Calculated properties

Within vdW-DF2, BaMgSr [Imma] is found to have a cell volume per atom of 46 Å³/atom.

Within r2SCAN, Ag4Ga4HfSc7 [P-43m] is found to have a cell volume per atom of 19 Å³/atom.

AsSb [C2/m] was studied in PBEsol, where its cell volume per atom equals 25 Å³/atom. Measurements on AsSb (R-3m) find a volume of 25.35 Å³/atom (diffraction).

Within r2SCAN+rVV10, DyK2Te4Tm [P2/m] is found to have a cell volume per atom of 34 Å³/atom.

Within TM, Ge4MoTi [F222] is found to have a cell volume per atom of 15 Å³/atom.

Ga4GeSe2Si [I-4] was studied in r2SCAN, where its cell volume per atom equals 23 Å³/atom.

Within PET-OMAD-S (machine-learned potential), CaGaPdZn [R3m] is found to have a cell volume per atom of 20 Å³/atom.

Within HSE06, Cs2ScO6Cl [Fm-3m] is found to have a cell volume per atom of 13 Å³/atom.

Within r2SCAN+rVV10, Cd4Cu3Ni2Zn3 [Amm2] is found to have a cell volume per atom of 14 Å³/atom.

Ti3WCN3 [P4/mmm] was studied in r2SCAN, where its cell volume per atom equals 10 Å³/atom.

Within PET-OMat-S (machine-learned potential), GeN2PTi4 [P-6m2] is found to have a cell volume per atom of 13 Å³/atom.

CaGa2S4 [Cccm] was studied in r2SCAN, where its cell volume per atom equals 22 Å³/atom. Experiment gives CaGa2S4 (P21/c) a volume of 22.55 Å³/atom (270 K, diffraction).

Cl6PuU [R-3] was studied in r2SCAN+U, where its cell volume per atom equals 31 Å³/atom.

A15 Nb3Pb was studied in LAK, where its cell volume per atom equals 20 Å³/atom. Measurements on Nb3Pb (Pm-3n) find a volume of 18.96 Å³/atom (diffraction).

Within r2SCAN, Fe4Hf5In [P4/mmm] is found to have a cell volume per atom of 17 Å³/atom.

Within r2SCAN+rVV10, Br7Na [P-1] is found to have a cell volume per atom of 32 Å³/atom.